First-principles data

Ra₂HfSe₄ (radium hafnium selenide) in I4/mmm / r2SCAN+rVV10 shifted to the HSE06 gap / calculated absorption threshold measured from the band-gap energy 0.18 eV / lowest photon energy with direct absorption coefficient α_dir ≥ 10 μm⁻¹ 2.52 eV / α_dir(589 nm) 1.3 per μm / ideal solar conversion efficiency of a 0.5 micron thick PV cell without phonon-assisted absorption 24.4 %
ScInN₂ (scandium indium nitride) in P4̄m2, +0.75% uniaxial strain along [001] / SevenNet-l3i5 (machine-learned potential) / total energy per atom referenced to zero strain 0.198 meV/atom / uniaxial stress (tension positive) 0.556 GPa
SnNb2O6 in C2/c, Nb on Sn's site / DD-RSH-CAM (remark: further charges may be stable) / (+3/+2) charge transition level above the VBM 1.10 eV / (+3/+2) charge transition level below the CBM 1.72 eV / (+2/+1) charge transition level above the VBM 1.75 eV / (+2/+1) charge transition level below the CBM 1.08 eV
Ag₂AuF (silver gold fluoride) in P4/mmm / r2SCAN / bare conduction-electron plasma energy Ep 5.52 eV / smallest eigenvalue of the unscreened plasma frequency tensor 2.86 eV / onset of interband transitions 0.61 eV / αs (opaque sample) 40 % / visible transmittance T_vis at a film thickness of 10 nm 55 % / hyperbolic bandwidth 1.30 eV
Zr₂CO in R3̄m / r2SCAN / incompressibility 209 GPa
Ba₄ZrTaRu₂O₁₂ in R3̄m, -1% biaxial strain in the (0001) plane / r2SCAN / mean atomic volume 14.1 Å3/atom
W₆Ge (tungsten germanide) in P4/mmm / r2SCAN / ρ 17.76 g/cm^3 / decomposition energy ΔEd (compound minus competing phases) 43 meV/atom / E_coh per atom 7.34 eV atom⁻¹ / electronic DOS g(EF) 0.35 per eV per atom
La3Si6N11 in P4bm / first-order quasi-harmonic phonons in HSE06 (with r2SCAN's k-mesh correction) / HSE06 equilibrium volume at 300 K with phonon contributions 12.64 Å3/atom / fraction of the positive contribution to thermal expansion canceled by modes with negative Grüneisen parameters at 300 K (HSE06) 4 %; vs expt.: volume 12.59 Å³/atom (293 K, diffraction)
Rh₄AsP in P4/mmm / r2SCAN / EFG Vzz (P) -0.36 ×10²¹ V/m² / η of the EFG at P 0.00
3R-MoTe2 in R3m / r2SCAN+SOC (remark: The undoped crystal's own electrons and holes change the coefficient by 10 μV/K or more up to 10¹⁹ per cm³ at 900 K, and the second set's often at heavier doping and lower temperature too. Those values hang on the gap, and on giving electrons and holes the same relaxation time. r2SCAN usually makes a gap too narrow. HSE06 gives these bands a gap of 1.18 eV) / electrical conductivity per relaxation time σ/τ of the undoped material at 600 K 0.0021 ×10¹⁸ per Ω m s / electrical conductivity per relaxation time σ/τ of the undoped material at 900 K 0.074 ×10¹⁸ per Ω m s
Cu3AsSe2S2 in C2, (100) surface, ending in half a plane of Cu over SeS / r2SCAN / directionally averaged tensile surface stress 0.1 N/m
TlP₅ (thallium phosphide) in Pmc2₁, hole transport / HSE06+SOC / absolute Seebeck coefficient S(T = 900 K) at doping level N = 1e+18 cm⁻³ 753 uV/K / absolute Seebeck coefficient S(T = 900 K) at doping level N = 1e+19 cm⁻³ 555 uV/K / absolute Seebeck coefficient S(T = 900 K) at doping level N = 1e+20 cm⁻³ 358 uV/K / absolute Seebeck coefficient S(T = 900 K) at doping level N = 1e+21 cm⁻³ 170 uV/K